kotulskite (PdTe) (P63/mmc): theory against experiment

Superconducting temperature: experiment: 3.85 K (NiAs type, depends on preparation and exact stoichiometry); 4.25 K (roughly, by specific heat, on a single crystal) | calculated: r2SCAN 4 K; isotropic Eliashberg theory in PBEsol 3 K; PBEsol+SOC 2.9 K; anisotropic Eliashberg theory in r2SCAN 4.2 K; Eliashberg theory (on r2SCAN's linear response, with PBEsol's spin-orbit correction), by isotropic Eliashberg theory 4.1 K; anisotropic Eliashberg theory in PBEsol 3.2 K; r2SCAN, by Allen and Dynes formula 4.4 K; r2SCAN, by McMillan's formula 4.2 K; PBEsol+SOC, by McMillan's formula 3.1 K; PBEsol+SOC, by Allen and Dynes formula 3.2 K; isotropic Eliashberg theory in r2SCAN 4 K
Electron-phonon coupling: experiment: 0.7 (polycrystal, by McMillan's formula, McMillan formula from Tc and a Debye temperature of 200 K) | calculated: linear response in r2SCAN 0.8; PBEsol+SOC 0.71; Eliashberg theory (on r2SCAN's linear response, with PBEsol's spin-orbit correction) 0.81; linear response in PBEsol 0.72; PBEsol 0.641; r2SCAN 0.745
Lattice constant c: experiment: 5.671 Å (NiAs-type hexagonal, powder X-ray diffraction); 5.67 Å (NiAs type); 5.66 Å (NiAs type, composition may deviate from nominal); 5.674 Å (NiAs type) | calculated: PBEsol 5.612 Å; PBE 5.732 Å; r2SCAN 5.74 Å
Lattice constant a: experiment: 4.13 Å (NiAs type); 4.14 Å (NiAs type); 4.152 Å (diffraction); 4.135 Å (NiAs type) | calculated: PBE 4.214 Å; r2SCAN 4.184 Å; PBEsol 4.159 Å
Band gap: experiment: 0 eV (a metal, no gap) | calculated: HSE03 0.00 eV; HSEsol 0.00 eV; PBE 0.00 eV; TM 0.00 eV; WC+SOC 0.00 eV; HSE12 0.00 eV; PBEsol+SOC 0.00 eV; vdW-DF3-opt1 0.00 eV; PBEsol+DMFT 0.00 eV; rev-vdW-DF2 0.00 eV; PBEsol 0.00 eV; HSE06 0.00 eV; vdW-DF-C09 0.00 eV; r2SCAN+rVV10 0.00 eV
Entropy at 300 K: experiment: 89.6 J/(mol K) (standard entropy, kotulskite, 298.15 K); 21.42 cal/(mol K) (standard entropy, 298.15 K, low-temperature calorimetry) | calculated: PET-OMAD-S (machine-learned potential) 87.12 J/(K mol PdTe); PBEsol 87.7 J/(K mol PdTe)
Resistivity at 300 K: experiment: 61.7 μΩ cm (NiAs-type hexagonal, single crystal, 300 K, four-probe resistivity) | calculated: the Boltzmann equation for a metal (on r2SCAN's electron-phonon coupling, with PBEsol's spin-orbit correction) 34.49 μΩ cm; PBEsol+SOC 27 μΩ cm; PBEsol 21.67 μΩ cm; r2SCAN 27.52 μΩ cm
Formation energy: experiment: -39 kJ/mol, or -0.2 eV/atom (formation enthalpy, 298 K) | calculated: rSCAN -0.347 eV/atom; revTPSS -0.327 eV/atom; r2SCAN -0.351 eV/atom; MACE-MPA-0 (machine-learned potential) -0.376 eV/atom; PBEsol -0.379 eV/atom; SCAN+rVV10 -0.421 eV/atom; RPA@r2SCAN -0.339 eV/atom; HSE06 -0.476 eV/atom; PBE -0.351 eV/atom; LDA -0.386 eV/atom; r2SCAN-L -0.32 eV/atom; SOGGA -0.394 eV/atom; optB88-vdW -0.252 eV/atom; LAK -0.306 eV/atom
Heat capacity at 300 K: experiment: 12.23 cal/(mol K) (heat capacity, 298 K); 12.261 cal/(mol K) (heat capacity, 298 K); 51.3 J/(mol K) (heat capacity, kotulskite, 298.15 K) | calculated: r2SCAN 51.2 J/(K mol PdTe); PBEsol 50.64 J/(K mol PdTe); r2SCAN, quasi-harmonic to first order, at constant pressure, with the electrons' part, if any 51.2 J/(K mol PdTe); PET-OMAD-S (machine-learned potential) 49.98 J/(K mol PdTe)
Density: experiment: 9.18 g/cm³ (kotulskite, nickeline type) | calculated: PBEsol 9.243 g/cm³; r2SCAN+rVV10 9.07 g/cm³; rev-vdW-DF2 8.95 g/cm³; LDA 9.46 g/cm³; revTPSS 9.21 g/cm³; PBE 8.8 g/cm³; r2SCAN 8.94 g/cm³